{"formula": "YbNiGeH", "sg": "P4/nmm", "xc": "PBEsol", "cell volume per atom [Å³ per atom]": 13.5}
{"formula": "ZrIrSi3", "sg": "I4mm", "xc": "PET-OMAD-S (machine-learned potential)", "cell volume per atom [Å³ per atom]": 15.8}
{"formula": "H₆LaNaOs", "sg": "P3m1, #156", "xc": "r²SCAN+rVV10", "cell volume per atom [Å³ per atom]": 10.4}
{"formula": "OZn", "sg": "F4̄3m, #216", "case": "+1.2% biaxial strain in the (001) plane", "xc": "PBE+D3", "cell volume per atom [Å³ per atom]": 12.2, "expt.": "unstrained OZn (P63mc): volume = 11.90 Å³/atom (293 K, diffraction)"}
{"formula": "AlInN₂", "sg": "R3̄m, #166", "xc": "PBEsol", "cell volume per atom [Å³ per atom]": 10.4}
{"formula": "AuCaSi", "sg": "P6₃/mmc, #194", "xc": "r2SCAN", "cell volume per atom [Å³ per atom]": 21.9}
{"formula": "B1 NZr", "xc": "PBEsol", "cell volume per atom [Å³ per atom]": 11.8, "expt.": "volume = 11.99 Å³/atom (diffraction)"}
{"formula": "FeLiS₂", "sg": "I222, #23", "xc": "r2SCAN", "cell volume per atom [Å³ per atom]": 21.5}
{"formula": "cubic Laves phase SrPd2", "sg": "Fd-3m", "xc": "PBEsol", "cell volume per atom [Å³ per atom]": 19.6, "expt.": "volume = 19.77 Å³/atom (diffraction)"}
{"formula": "MoN₂V", "sg": "Imm2, #44", "xc": "r2SCAN", "cell volume per atom [Å³ per atom]": 9.3}
{"formula": "InO₂Rb", "sg": "P6₃/mmc, #194", "xc": "r²SCAN+rVV10", "cell volume per atom [Å³ per atom]": 15.3}
{"formula": "B19 WIr", "sg": "Pmma", "case": "-0.75% biaxial strain in the (001) plane", "xc": "r2SCAN", "cell volume per atom [Å³ per atom]": 14.7, "expt.": "unstrained WIr (Pmma): volume = 14.78 Å³/atom (diffraction)"}
{"formula": "VSbO5", "sg": "Cc", "xc": "r²SCAN+U", "cell volume per atom [Å³ per atom]": 10.9}
{"formula": "Ce2W9O27", "sg": "P2/m", "xc": "r2SCAN", "cell volume per atom [Å³ per atom]": 13.6}
{"formula": "Be₂SSe", "sg": "P4̄m2, #115", "case": "3 + 3 superlattice", "xc": "PET-OMAD-S (machine-learned potential)", "cell volume per atom [Å³ per atom]": 15.5}
{"formula": "GaTi₂", "sg": "P6₃/mmc, #194", "case": "-1.5% biaxial strain in the (0001) plane", "xc": "PBEsol", "cell volume per atom [Å³ per atom]": 15.2, "expt.": "unstrained GaTi2 (P63/mmc): volume = 16.15 Å³/atom (diffraction)"}
{"formula": "ilmenite-type O₃SnZn", "xc": "PET-OMat-S (machine-learned potential)", "cell volume per atom [Å³ per atom]": 11.9}
{"formula": "SnSi5", "sg": "I-4m2", "case": "+3% biaxial strain in the (001) plane", "xc": "GFN1-xTB (tight binding)", "cell volume per atom [Å³ per atom]": 24.0}
{"formula": "rock-salt BrRb", "xc": "PBEsol", "cell volume per atom [Å³ per atom]": 40.1, "expt.": "volume = 40.65 Å³/atom (diffraction)"}
{"formula": "Cs₃F₄Rb", "sg": "Pm3̄m, #221", "xc": "PET-OMAD-S (machine-learned potential)", "cell volume per atom [Å³ per atom]": 25.4}
{"formula": "MnO₄V", "sg": "I4₁md, #109", "xc": "r²SCAN+rVV10", "cell volume per atom [Å³ per atom]": 9.5}
{"formula": "Na3Li4Zn3Cl13", "sg": "P63", "xc": "PBEsol", "cell volume per atom [Å³ per atom]": 23.4}
{"formula": "AlBr₂STl", "sg": "P2₁2₁2₁, #19", "xc": "r²SCAN+rVV10", "cell volume per atom [Å³ per atom]": 29.6}
{"formula": "Be₂S₄Si", "sg": "Pmn2₁, #31", "xc": "r2SCAN", "cell volume per atom [Å³ per atom]": 17.3}
{"formula": "CoGa₂Mn₇", "sg": "Pmn2₁, #31", "xc": "r2SCAN", "cell volume per atom [Å³ per atom]": 14.0}
{"formula": "GaInN₂", "sg": "R3̄m, #166", "case": "+1% uniaxial strain along [0001]", "xc": "GFN1-xTB (tight binding)", "cell volume per atom [Å³ per atom]": 12.6}
{"formula": "AuMo", "sg": "Pm3̄m, #221", "xc": "r2SCAN", "cell volume per atom [Å³ per atom]": 16.7}
{"formula": "epsilon-H₂Hf", "case": "+1.6% biaxial strain in the (001) plane", "xc": "LDA", "cell volume per atom [Å³ per atom]": 8.4, "expt.": "unstrained H2Hf (I4/mmm): volume = 8.77 Å³/atom (diffraction)"}
{"formula": "α-Al", "case": "at 3 GPa", "xc": "PBEsol", "cell volume per atom [Å³ per atom]": 15.6, "expt.": "Al (Fm-3m) at ambient pressure: volume = 16.41 Å³/atom (diffraction)"}
{"formula": "Hg₄SeTe₃", "sg": "P4̄3m, #215", "xc": "PET-OMAD-S (machine-learned potential)", "cell volume per atom [Å³ per atom]": 33.2}
{"formula": "CuAu-type GaInP₂", "case": "-1% biaxial strain in the (001) plane", "xc": "AM05", "cell volume per atom [Å³ per atom]": 22.5}
{"formula": "SiSn₇", "sg": "P4̄3m, #215", "xc": "PBE", "cell volume per atom [Å³ per atom]": 34.2}